| formula | space group | case | method | result | expt. |
|---|---|---|---|---|---|
| Na2CoO3 | Cmc21 | - | r²SCAN+rVV10 | magnetic moment 0.0 μB/atom | - |
| Sc3InAlN5 | Imm2 | neutral Sc vacancy (site 1 of 3), 30-atom cell | PBE | calculated widest gap near the Fermi level 1.540 eV; calculated gap between filled and empty levels 0.000 eV | - |
| trisodium hexafluoroaluminate (Na3AlF6) | Fm-3m | temperature: 300 | self-consistent phonons (a learned potential corrected by r²SCAN+rVV10, on DFT's structure as the potential relaxed it when warm) | lowest static frequency in the superlattice at 300 K by SCPH in a potential corrected to r2SCAN -71 cm⁻¹; static frequency of the softest mode that doubles the cell at 300 K by SCPH in a potential corrected to r2SCAN -71 cm⁻¹; static frequency of the lowest optical mode at Γ at 300 K by SCPH in a potential corrected to r2SCAN -66 cm⁻¹; anharmonicity σ, with zero-point motion, at 300 K by SCPH in a potential corrected to r2SCAN 0.61; volume at 300 K by SCPH in a potential corrected to r2SCAN 12.09 Å³ per atom; anharmonicity σ, without zero-point motion, at 300 K by SCPH in a potential corrected to r2SCAN 0.65 | Na3AlF6 (P21/c): volume = 11.79 Å³/atom (295 K, diffraction) |
| Sr2HfGeO6 | I4/m | - | HSE06 | calculated least direct gap 6.45 eV | - |
| Pt2AlSbO8 | Imm2 | - | a learned potential, quasi-harmonic to first order, on a structure that the potential relaxed and DFT didn't | mean linear thermal expansion at 300 K by a learned potential 3.1 10⁻⁶/K; mean linear thermal expansion from 300 to 1000 K by a learned potential 4.5 10⁻⁶/K; mean Grüneisen parameter at 300 K by a learned potential 0.84; thermal pressure coefficient at 300 K by a learned potential 2.25 MPa/K; thermal expansion along a at 300 K by a learned potential 3.0 10⁻⁶/K; thermal expansion along b at 300 K by a learned potential 3.7 10⁻⁶/K | - |
| pyrite-type lead(IV) oxide | - | - | r2SCAN | shear modulus 65 GPa; Young's modulus 172 GPa | - |
| TiBeSi | I41md | - | r2SCAN | density 3.65 g/cm³; cohesive energy 4.88 eV/atom; states at Fermi level 0.121 per eV per atom | - |
| EuB2OF6 | P1 | - | r²SCAN+rVV10 | density 4.66 g/cm³; energy above competing phases 32 meV/atom; cohesive energy 5.68 eV/atom | - |
| boron nitride (BN) | P-6m2 | 2D sheet, 4 layers | rev-vdW-DF2 | cleavage energy 0.4 J/m2 | - |
| Zr2TiN3 | C2/m | -2.4% uniaxial strain along [010] | PBE | volume 11 Å³/atom | - |
| CaLi2 | - | slab model of the (10-10) surface, about 11 Å thick | BLYP | calculated band gap 0.0 eV | - |
| fluorite-type strontium chloride | Fm-3m | - | PBE0@PBE | calculated smallest direct gap 7.625 eV | band gap = 7.5 eV |